Computed values

r2SCAN+U+rVV10 run on orthorhombic copper germanate finished: computed least direct gap = 2.66 eV [experimental value: CuGeO3 (dehydrated dioptase type, R-3): band gap = 3.47 eV (powder, 300 K, UV-VIS reflectance)]
HSE06 run on monoclinic C6H6N6O3 (space group P21/m, no. 11) finished: computed least direct gap = 3.27 eV, computed band gap with spin-orbit coupling = 3.27 eV
r2SCAN+rVV10 run on CsPuSnTe3 (space group P21/m) finished: computed least direct gap = 0.68 eV
HSE06 run on Ca2RuF8 (space group C2/m) finished: computed least direct gap = 2.92 eV
HSE06 run on monoclinic Cd5In2Sn5O18 (space group P21/m, no. 11) finished: computed least direct gap = 2.25 eV
HSE06 run on cubic ZnMnFe4O8 (space group F-43m, no. 216) finished: computed least direct gap = 1.98 eV, density = 5.15 g/cm³, energy above competing phases = -1 meV/atom [experimental value: Mn0.5Zn0.5Fe2O4 (alloy, spinel, Fd-3m): density = 5240.5 kg/m³ (powder, nanostructure, X-ray density, nanocrystalline, nominal composition, secondary Fe2O3 phase present, X-ray diffraction)]
HSE06 run on monoclinic barium chromate(V) (space group Cc, no. 9) finished: computed least direct gap = 2.30 eV
r²SCAN run on orthorhombic cadmium uranate (space group Cmmm, no. 65) finished: computed least direct gap = 2.27 eV, computed band gap with spin-orbit coupling = 1.90 eV
GW (G₀W₀@HSE06) run on hexagonal PrZn3P3 (space group P63/mmc, no. 194) (remark: 4f levels left out) finished: computed least direct gap = 1.90 eV, quasiparticle weight at valence top = 0.78, quasiparticle weight at conduction bottom = 0.79
HSE06 run on cubic Fr2SiCl6 (space group Fm-3m, no. 225) finished: computed least direct gap = 4.69 eV, computed band gap with spin-orbit coupling = 4.66 eV, computed least direct gap with spin-orbit coupling = 4.66 eV
RPBE run on Pb4V2O4(Se2O5)(SeO3)4 (space group Fdd2) (remark: it relaxed far from the starting structure) finished: computed least direct gap = 2.41 eV
HSE06 run on trigonal Li2La5Y3Si6O24(O2) (space group P3, no. 143) finished: computed least direct gap = 5.12 eV, computed band gap with spin-orbit coupling = 5.03 eV
HSE06 run on hexagonal K3Ta3Si2O13 (space group P-62m, no. 189) finished: computed least direct gap = 4.58 eV, density = 5.48 g/cm³, energy above competing phases = 7 meV/atom
HSE06 run on orthorhombic Na2AlBr5 (space group Cmcm, no. 63) finished: computed least direct gap = 4.11 eV, computed band gap with spin-orbit coupling = 4.05 eV
HSE06 run on monoclinic LiSrLuS3 (space group C2/m, no. 12) finished: computed least direct gap = 2.87 eV, computed band gap with spin-orbit coupling = 2.64 eV
HSE06 run on orthorhombic ordered Cd0.5Zn0.5O (space group Pmc21, no. 26) finished: computed least direct gap = 1.65 eV